Values from experiment

Experiments find that Fe2B (I4/mcm, 12 atoms per cell, diffraction) has a unit-cell volume of 110.9 Å³. Experiment gives CsHgF3 (Pm-3m, 5 atoms per cell) a unit-cell volume of 95.44 Å³. Experiments find that MnC6IN4O (Pnma, 52 atoms per cell, 300 K, diffraction) has a unit-cell volume of 969.2 Å³. Experiment gives RbIn2Au4 (I4/mcm, 28 atoms per cell, 293 K, diffraction) a unit-cell volume of 645.8 Å³. Experiments find that MnS (sphalerite, F-43m, 8 atoms per cell, 298 K) has a unit-cell volume of 175.6 Å³. Experiment gives H14PbC4N2Cl4F2 (Pnma, Z = 4, 173 K, diffraction) a unit-cell volume of 1245 Å³. Experiments find that PrZr3F15 (R3m, hexagonal axes, 57 atoms per cell, 293 K, diffraction) has a unit-cell volume of 803.3 Å³. Experiment gives SrSi (Cmcm, 8 atoms per cell) a unit-cell volume of 221.7 Å³. Experiment gives YbCeS3 (Pnma, 60 atoms per cell, 193 K, diffraction) a unit-cell volume of 1364 Å³. Experiments find that LiTl (β-brass type, Pm-3m, Z = 1, 300 K) has a unit-cell volume of 40.39 Å³. Experiments find that C12H24Br2EuO6 (R3, hexagonal axes, 135 atoms per cell, 213 K, diffraction) has a unit-cell volume of 1470 Å³. Experiment gives HgH4C5S2N3 (C2/c, 120 atoms per cell, 100 K, diffraction) a unit-cell volume of 1702 Å³. Experiments find that ZnTe (F-43m, 8 atoms per cell, 300 K) has a unit-cell volume of 227.2 Å³. Experiment gives Cd4BiB3O10 (Cm, 36 atoms per cell, 293 K, diffraction) a unit-cell volume of 439.7 Å³. Experiments find that AgCrSe2 (hexagonal delafossite-type, polar R3m, R3m, hexagonal axes, 12 atoms per cell) has a unit-cell volume of 248.9 Å³. Experiment gives ZnRh (Pm-3m, 2 atoms per cell, X-ray diffraction) a unit-cell volume of 27.24 Å³.